{"compound": "gamma-InSe", "method": "r²SCAN+rVV10 shifted to the HSE06 gap", "n_o(589 nm)": 2.97, "real part of the refractive index for E ∥ c at 589 nm": 3.07}
{"compound": "CaO₁₀S₆Sb₁₀", "space_group": "C2/c", "system": "Eu(Ca)", "method": "r²SCAN with HSE06 band edges", "remark": "The perfect crystal gains by a distortion that a defect or a carrier set off in another calculation, so it is probably unstable at 0 K, and these numbers are for the undistorted form", "N_unpaired (q = +1)": 6, "N_unpaired (q = 0)": 7, "N_unpaired (q = -1)": 8}
{"compound": "Gd₂MoO₆", "space_group": "C2/c", "method": "Boltzmann equation in r²SCAN", "remark": "without scattering by spins", "maximum-to-minimum directional phonon thermal conductivity ratio at 300 K from the r²SCAN functional": 1.39, "lattice thermal conductivity along the least conductive direction at 300 K (r2SCAN) [W/m-K]": 2.30, "orientation-averaged phonon thermal conductivity at 300 K from r²SCAN Boltzmann transport calculations [W/m-K]": 2.64}
{"compound": "Rh₅YZr₄", "space_group": "P4/mmm", "method": "r2SCAN meta-GGA", "principal EFG component V_zz at the Y site [×10²¹ V/m²]": -7.93, "EFG asymmetry (Y)": 0.00}
{"compound": "Co2Ge", "space_group": "Pnma", "system": "dilute Sb solute", "method": "r2SCAN meta-GGA", "remark": "it replaces Ge", "dissolution energy at saturation [eV]": 0.90, "volume change [Å³ per solute atom]": 6.6}
{"compound": "Ag2ZnGeTe4", "space_group": "I-4", "method": "r²SCAN+rVV10 and r²SCAN", "average electronic permittivity ε_el": 11.76}
{"compound": "Ni₂O₆SbSc", "space_group": "R3", "method": "DFT (PBEsol)", "remark": "not the ground state", "lowest zone-centre optic mode frequency (negative when imaginary) [cm-1]": 165.2}
{"compound": "Ca₃Ge₄Ir₂", "space_group": "C2/m", "system": "(0 1 0) surface, 6.4 Å thick film", "method": "vdW-DF3-opt2", "calculated bandgap [eV]": 0.00}
{"compound": "matlockite-type BaIF", "space_group": "P4/nmm", "method": "r²SCAN+rVV10", "principal EFG component V_zz at the Ba site [×10²¹ V/m²]": 6.81, "EFG asymmetry (Ba)": 0.00, "Ba NQCC (absolute value) [MHz]": 38.9, "highest Ba NQR frequency [MHz]": 19.4, "principal EFG component V_zz at the I site [×10²¹ V/m²]": -0.60, "EFG asymmetry (I)": 0.00}
{"compound": "MgCu2SiS4", "space_group": "Pmn21", "system": "+1% biaxial strain in the (001) plane", "method": "DFT (PBEsol)", "calculated minimum direct energy gap [eV]": 1.704, "experiment": "unstrained MgCu2SiS4 (orthorhombic, Pmn21): band gap = 3.2 eV"}
{"compound": "cubic ZnSe(110) covered by orthorhombic NiSi(001)", "method": "r²SCAN+rVV10", "remark": "this method failed a lab check: work of separation", "work per unit area to separate the interface into two free surfaces [J/m^2]": 1.04}
{"compound": "CaFS", "space_group": "Cmce", "method": "r2SCAN meta-GGA", "Ca a-axis RMS displacement at 298 K [Å]": 0.093, "rms vibrational amplitude of Ca in the b direction at 298 K [Å]": 0.090, "rms displacement of Ca along c at 298 K [Å]": 0.090, "S a-axis RMS displacement at 298 K [Å]": 0.101, "rms vibrational amplitude of S in the b direction at 298 K [Å]": 0.093, "rms displacement of S along c at 298 K [Å]": 0.094}
{"compound": "N₄Sc₅Zr₅", "space_group": "P-3m1", "system": "Va(N)⁰, under nitrogen-rich conditions", "method": "r2SCAN meta-GGA", "E_f [eV]": 4.57}
{"compound": "BaHfNiS₃", "space_group": "Cmcm", "method": "HSE06 hybrid DFT", "calculated bandgap [eV]": 0.39}
{"compound": "BaYCo4P4", "space_group": "P4/mmm", "method": "r2SCAN meta-GGA", "imaginary part of the dielectric constant due to interband transitions at 3 eV": 7.4, "imaginary part of the dielectric constant due to interband transitions at 5 eV": 9.7}
{"compound": "CsH₄RbSr", "space_group": "Cmcm", "system": "with the lattice vectors of CsRbCaH₄", "method": "HSE06 hybrid DFT", "calculated minimum direct energy gap [eV]": 3.779}
{"compound": "Zr5NbRu4", "space_group": "P4/mmm", "method": "r2SCAN meta-GGA", "remark": "metallic, and in good metals electrons carry most of the heat", "Pugh's ratio B/G": 2.20, "speed of sound (longitudinal) [km s⁻¹]": 5.62, "sound velocity v_T (shear mode) [km s⁻¹]": 2.99, "Debye-averaged speed of sound [km s⁻¹]": 3.34, "Debye temperature [K]": 380, "amorphous limit of the lattice thermal conductivity [W/m-K]": 0.94}
{"compound": "CaO₃Ti", "space_group": "R3c", "method": "r2SCAN meta-GGA", "density [g cm⁻³]": 3.99, "decomposition energy (negative if stable) [meV per atom]": 10, "crystal binding energy relative to isolated atoms [eV per atom]": 6.49, "experiment": "CaO3Ti (perovskite, Pnma): density = 4 g/cm³ (specific gravity)"}
{"compound": "Mo2WSe6", "space_group": "Cm", "system": "at 1 GPa", "method": "PET-OMat-S+D3(BJ) (machine-learned potential)", "V/N [Å3/atom]": 19.4}
{"compound": "orthorhombic SiS₂(010) covered by cubic LaMg₂(100)", "method": "r²SCAN+rVV10", "remark": "this method failed a lab check: work of separation", "work per unit area to separate the interface into two free surfaces [J/m^2]": 0.485}
{"compound": "O₃W", "space_group": "Cmcm", "method": "r2SCAN meta-GGA", "remark": "has imaginary modes; without LO-TO splitting", "highest Γ-point phonon frequency [cm-1]": 1009}
{"compound": "CoNiO₄Y", "space_group": "I-4m2", "method": "r²SCAN+U", "net magnetization [Bohr magnetons per atom]": 0.00}
{"compound": "beta1-NiZn", "space_group": "P4/mmm", "method": "r2SCAN meta-GGA", "a-axis plasma energy [eV]": 5.5, "c-axis plasma frequency [eV]": 8.0}
{"compound": "hcp Lu", "method": "vdW-DF-cx", "cell parameter a [Å]": 3.448, "unit-cell edge length c [Å]": 5.352, "experiment": "a = 3.503 Å"}
{"compound": "Fe₂O₃Pr₂Se₂", "space_group": "I4/mmm", "method": "DFT (PBEsol)", "net magnetization [Bohr magnetons per atom]": 1.19}
{"compound": "AgBC₄N₄", "space_group": "P-43m", "system": "Br(N), 1 out of 16", "method": "r2SCAN meta-GGA", "average distance from the dopant site to its nearest neighbor [Å]": 1.863, "relative change in volume per atom [%]": -0.711}
{"compound": "ScNbO4", "space_group": "C2/m", "system": "at 600 K", "method": "r2SCAN meta-GGA", "frequency ω at which the normalized cumulative κ_L of 100 nm grains reaches 50% [cm-1]": 97, "frequency ω at which the normalized cumulative κ_L of 100 nm grains reaches 90% [cm-1]": 442}
{"compound": "BiInS₂", "space_group": "R-3m", "method": "HSEsol", "DOS within ~0.2 eV of E_F [states/eV per atom]": 0.119}
{"compound": "a-SrTiO₃/4H-SiC stack", "method": "r²SCAN with hybrid band edges", "remark": "a learned potential made the glass; this method failed a lab check: barrier for electrons", "conduction band offset of the insulator with respect to the semiconductor [eV]": 0.0180}
{"compound": "double perovskite La₂MgO₆Ti", "method": "r²SCAN+U", "V/N [Å3/atom]": 12.2, "experiment": "volume = 12.10 Å³/atom (diffraction)"}
{"compound": "LiSr2Al(CN2)4", "space_group": "I-42m", "method": "r²SCANh", "net magnetization [Bohr magnetons per atom]": 0.00}
{"compound": "C₁₅H₁₇NO", "space_group": "P2₁", "method": "r²SCAN+rVV10", "effective electron mass in the b direction [mₑ]": 2.5, "m_e*[100] [mₑ]": 3.3}